Simulation summary

Compound  Symmetry  Theory  Result  experimental value
TaSe$_2$  R$\bar{3}$m  r²SCAN+rVV10  phonon cutoff frequency 272 cm^-1; average phonon frequency 155 cm^-1; Debye characteristic temperature from the first moment of the phonon spectrum 297 K; largest phonon band gap 54 cm^-1; ZPVE 28.8 meV/atom  TaSe2 (1T, commensurate CDW (star-of-David), triclinic AC stacking, P-1): Debye temperature 206 K (single crystal, calorimetric, specific heat)
ZnBeTe2  Cm  r²SCAN+rVV10  phonon cutoff frequency 485 cm^-1; highest longitudinal-optic mode frequency at the Brillouin zone centre 476 cm^-1; average phonon frequency 202 cm^-1; Debye characteristic temperature from the first moment of the phonon spectrum 387 K; largest phonon band gap 184 cm^-1; ZPVE 37.5 meV/atom  -
ZnBeSe$_2$  Pmn2$_1$  DFT-r2SCAN  phonon cutoff frequency 538 cm^-1; highest longitudinal-optic mode frequency at the Brillouin zone centre 538 cm^-1; average phonon frequency 233 cm^-1; Debye characteristic temperature from the first moment of the phonon spectrum 448 K; largest phonon band gap 147 cm^-1; ZPVE 43.4 meV/atom  -
CdPtCl6  P-31c  r²SCAN+rVV10  phonon cutoff frequency 339 cm^-1; average phonon frequency 185 cm^-1; Debye characteristic temperature from the first moment of the phonon spectrum 354 K; largest phonon band gap 54 cm^-1; ZPVE 34.4 meV/atom; specific heat at constant volume at 298 K 0.353 kJ/(kg K)  -